Computed values

Compound & Symmetry & measured & Theory & Result \\
\hline
CrCl3 & No. 167 & CrCl3 (R-3): ordered moment = 2.86 μB (for Cr, at 5.5 K, by neutron diffraction, on a single crystal) & mTASK & largest spin moment on one atom 3.252 μB \\
WCoPt2 & No. 139 & - & r2SCAN meta-GGA & nearest neighbours (Pt–Pt) 2.69 Å; nearest neighbours (W–Co) 2.69 Å \\